{"formula": "cesium copper sulfide (CsCuS6)", "sg": "P-1, No. 2", "xc": "SCAN", "unit-cell parameter a [Å]": 7.235, "lattice constant b [Å]": 10.783, "length of lattice vector c [Å]": 11.203, "α [°]": 74.39, "lattice parameter β [°]": 85.07, "interaxial angle gamma [°]": 78.04}
{"formula": "cesium rubidium iodide (CsRb4I5)", "sg": "Immm, No. 71", "case": "tellurium on the iodine site (TeI) (site 1 of 3), 1 of 15 replaced", "xc": "HSE", "unit-cell parameter a [Å]": 9.234, "lattice constant b [Å]": 26.64, "length of lattice vector c [Å]": 5.318, "mean dopant-site bond length (CN = 6) [Å]": 3.794, "relative change in mean atomic volume [%]": 0.155}
{"formula": "intermetallic Hf4W", "sg": "I4/m, No. 87", "xc": "GGA-PBEsol", "unit-cell parameter a [Å]": 7.734, "length of lattice vector c [Å]": 3.377, "D_calc [g/cm^3]": 14.76, "mean NN distance [Å]": 2.806}
{"formula": "InS (indium monosulfide)", "sg": "Pnnm, No. 58", "case": "lead on the indium site (PbIn), 1 of 16 replaced", "xc": "r²SCAN", "unit-cell parameter a [Å]": 4.565, "lattice constant b [Å]": 10.85, "length of lattice vector c [Å]": 3.981, "mean dopant-site bond length (CN = 4) [Å]": 2.790, "relative change in mean atomic volume [%]": -0.676}
{"formula": "polydymite (trinickel tetrasulfide)", "xc": "r²SCAN", "unit-cell parameter a [Å]": 9.422, "measured": "a = 9.48 Å"}
{"formula": "VMnFeMg", "sg": "F-43m", "xc": "r²SCAN", "remark": "doubtful", "unit-cell parameter a [Å]": 6.198, "D_calc [g/cm^3]": 5.190, "mean NN distance [Å]": 2.684}
{"formula": "delta′-NbN", "sg": "P63/mmc", "case": "Ba substituting for Nb, 1 in 24", "xc": "r²SCAN", "unit-cell parameter a [Å]": 3.005, "length of lattice vector c [Å]": 5.606, "mean dopant-site bond length (CN = 6) [Å]": 2.442, "relative change in mean atomic volume [%]": 2.893}
{"formula": "MgHF", "sg": "Pmn21, No. 31", "xc": "r²SCAN", "unit-cell parameter a [Å]": 3.014, "lattice constant b [Å]": 4.563, "length of lattice vector c [Å]": 4.548, "D_calc [g/cm^3]": 2.352, "mean NN distance [Å]": 1.949}
{"formula": "Sn2P2Se6 (tin selenohypodiphosphate)", "sg": "P21/c, No. 14", "xc": "GGA-PBE", "unit-cell parameter a [Å]": 6.959, "lattice constant b [Å]": 7.875, "length of lattice vector c [Å]": 12.017, "lattice parameter β [°]": 124.26, "measured": "a = 6.808, b = 7.682, c = 11.667 Å (single crystal, 293 K, single-crystal X-ray diffraction, on the paper's own axes)"}
{"formula": "FeCu2In4", "sg": "Fmmm", "xc": "r²SCAN", "unit-cell parameter a [Å]": 6.368, "lattice constant b [Å]": 6.303, "length of lattice vector c [Å]": 12.83, "D_calc [g/cm^3]": 8.282, "mean NN distance [Å]": 2.731, "average distance from In to its 11 nearest neighbors [Å]": 2.942}
{"formula": "MgHgSe2", "sg": "Cm", "xc": "HSE", "unit-cell parameter a [Å]": 14.24, "lattice constant b [Å]": 4.309, "length of lattice vector c [Å]": 7.380, "D_calc [g/cm^3]": 5.707, "mean NN distance [Å]": 2.601, "lattice angle β of the conventional cell [°]": 100.2}
{"formula": "Hf2Ti2In", "sg": "Immm", "xc": "r²SCAN", "unit-cell parameter a [Å]": 3.228, "lattice constant b [Å]": 3.901, "length of lattice vector c [Å]": 15.95, "D_calc [g/cm^3]": 9.385, "mean NN distance [Å]": 2.908, "average distance from Ti to its 12 nearest neighbors [Å]": 3.013}
{"formula": "YSH", "sg": "P63/mmc, No. 194", "xc": "HSE", "unit-cell parameter a [Å]": 3.752, "length of lattice vector c [Å]": 7.390, "D_calc [g/cm^3]": 4.496, "mean NN distance [Å]": 2.393, "shortest Y–neighbor distance in the first coordination shell [Å]": 2.166, "largest Y–ligand distance in the first coordination shell [Å]": 2.166}
{"formula": "rocksalt ytterbium arsenide", "xc": "revTPSS", "unit-cell parameter a [Å]": 5.723, "measured": "a = 5.698 Å (diffraction)"}
{"formula": "Ni7As2Te", "sg": "I4/mmm", "xc": "r²SCAN", "unit-cell parameter a [Å]": 3.831, "length of lattice vector c [Å]": 17.79}
{"formula": "1:2 ordered perovskite barium magnesium tantalate", "xc": "B3LYP", "unit-cell parameter a [Å]": 5.831, "length of lattice vector c [Å]": 7.166, "measured": "a = 5.774, c = 7.095 Å (hexagonal perovskite, ceramic, 298 K)"}